2H delafossite AgAlO2
functional: HSE12s
calculated widest gap near the Fermi level: 3.140 eV
calculated gap between filled and empty levels: 3.140 eV
experiment: AgAlO2 (Pna21): band gap 2.83 eV

TaNbO5 (space group Cc), Re_Ta defect, substitution level 1/4
functional: DD-RSH-CAM
calculated widest gap near the Fermi level: 2.754 eV
calculated gap between filled and empty levels: 2.754 eV
net spin moment of the cell: 2 μB

hexagonal YGaO3 (space group P63cm), Ba_Y defect (site 1 of 2), substitution level 1/6
functional: HSE12
calculated widest gap near the Fermi level: 3.272 eV
net spin moment of the cell: 1 μB
largest spin moment on one atom: 0.316 μB

Sc2Ga2AlN5 (space group R3m)
functional: HSE06
calculated widest gap near the Fermi level: 2.568 eV
calculated gap between filled and empty levels: 2.568 eV

Nb4Co5Sb5 (space group I-4), neutral Sb_Co defect (8-fold site), 28-atom supercell
functional: DD-r2SCANH
calculated widest gap near the Fermi level: 0.475 eV
calculated gap between filled and empty levels: 0.067 eV

α-cristobalite GeO2, neutral Va_Ge defect, 24-atom supercell
functional: r2SCAN0
calculated widest gap near the Fermi level: 3.724 eV
calculated gap between filled and empty levels: 3.724 eV
net spin moment of the cell: 4 μB
largest spin moment on one atom: 0.894 μB
experiment: undoped GeO2 (rutile, P42/mnm): band gap 4.68 eV (10 K, optical absorption)

rhombohedral Sb2Te3, Cu_Sb defect, x_Cu = 7.14%
functional: HSE06
calculated widest gap near the Fermi level: 0.649 eV
experiment: undoped Sb2Te3 (rhombohedral tetradymite-type, R-3m): band gap 0.26 eV (4.2 K, tunnelling spectroscopy)

ZnBeTe2 (space group I-42d), B-on-Zn substitution, sublattice concentration 1/8
functional: HSE06
calculated widest gap near the Fermi level: 1.324 eV
calculated gap between filled and empty levels: 0.000 eV

stannite Cu2HgSnTe4
functional: HSE06
remark: doubtful
calculated widest gap near the Fermi level: 0.432 eV
calculated gap between filled and empty levels: 0.432 eV

In2Ga5P7 (space group Cm)
functional: WC
calculated widest gap near the Fermi level: 1.127 eV
calculated gap between filled and empty levels: 1.127 eV

chalcopyrite CuInTe2, Ag_Cu defect, substitution level 1/8
functional: HSEsol
calculated widest gap near the Fermi level: 1.042 eV
calculated gap between filled and empty levels: 1.042 eV
experiment: undoped CuInTe2 (I-42d): band gap 1.0 eV

RaZnPF (space group P4/nmm), Ba_Ra defect, x_Ba = 12.5%
functional: HSE06
calculated widest gap near the Fermi level: 1.126 eV
calculated gap between filled and empty levels: 1.126 eV

SrPbTi2O6 (space group P-1), neutral Ti vacancy (site 1 of 2), 40-atom cell
functional: r²SCAN
remark: doubtful
calculated widest gap near the Fermi level: 0.977 eV
calculated gap between filled and empty levels: 0.540 eV
experiment: Pb0.5Sr0.5TiO3 (alloy): optical gap 3.55 eV (film)

Sc7NiCl12 (space group R-3), Zr_Sc defect (next to 6 Cl), substitution level 1/14
functional: HSE06
remark: doubtful
calculated widest gap near the Fermi level: 0.445 eV

Li2BaCaP2 (space group P-3m1), neutral Va_Ca defect, 54-atom supercell
functional: HSE06
calculated widest gap near the Fermi level: 1.460 eV
calculated gap between filled and empty levels: 0.000 eV

Rb2NaScBr6 (space group I4/m)
functional: BLYP
calculated widest gap near the Fermi level: 3.140 eV
calculated gap between filled and empty levels: 3.140 eV